Simulation summary

CuAuIn2S4 [Fmm2, orthorhombic] was studied in r2SCAN, where its mean longitudinal polar phonon equals 23 meV. Within r2SCAN, CaF2 [P-62m, hexagonal] is found to have a volume of 12.1 Å³/atom. Measurements on CaF2 (Fm-3m) find a volume of 13.59 Å³/atom (298 K, diffraction). KSn3As3 [Pnma, orthorhombic] was studied in r2SCAN+rVV10, where its bulk over shear modulus equals 1.39, its longitudinal sound speed equals 3.00 km/s, its transverse sound speed equals 1.82 km/s, its mean sound speed equals 2.01 km/s, its Debye temperature equals 195 K and its minimum lattice thermal conductivity equals 0.39 W/(m K). Within HSE06, Ba2OBr2 [Ibam] is found to have a calculated least direct gap of 4.68 eV.